DFT results

Calculations on potassium vanadium fluoride (KVF6) in Fm-3m, #225 with r²SCAN+U yield a computed lowest direct bandgap of 3.79 eV.
With PBE, we obtain for β-GaN an atomic volume of 11.9 Å^3/atom. In experiments on GaN (P63mc), the volume is 11.52 Å³/atom (diffraction).
Calculations on AuBaAs in P-6m2 with LDA yield a ΔEf of -0.95 eV atom⁻¹.
Calculations on SCl2 in P21, #4 with r²SCAN+D4 yield a calculated density of 1.99 g cm⁻³ and an energy relative to competing phases of 77 meV/atom.
Calculations on potassium cobalt oxide (KCoO2) in R-3m, #166 (temperature: 300) with r²SCAN+U yield a four-phonon contribution to the total scattering rate of heat-carrying phonons at 300 K (BTE, r2SCAN+U) of 13 %, a phonon mean free path at 50% cumulative lattice thermal conductivity at 300 K (BTE, r2SCAN+U) of 30.2 nm and an increase in κL for isotopically pure versus natural material at 300 K in r2SCAN+U of 2.2 %.
Calculations on cerium rhodium silicide (CeRh2Si) in Cmcm, #63 with PBE yield a largest site-resolved magnetic moment of 0.47 μB, a μ0M of 0.08 T, a spin polarization ratio at the Fermi energy (absolute value) of 63 % and an energy of the lowest non-ferromagnetic order relative to the ferromagnetic state of 2 meV per magnetic atom.
Calculations on In2GaAs3 in P-3m1 with PBEsol yield a lowest ω_opt(Γ) (< 0 if imaginary) of 41.64 cm^-1.
With r2SCAN, we obtain for Hg2AuSbF6 in R-3, #148 a ΔEf of -1.77 eV atom⁻¹.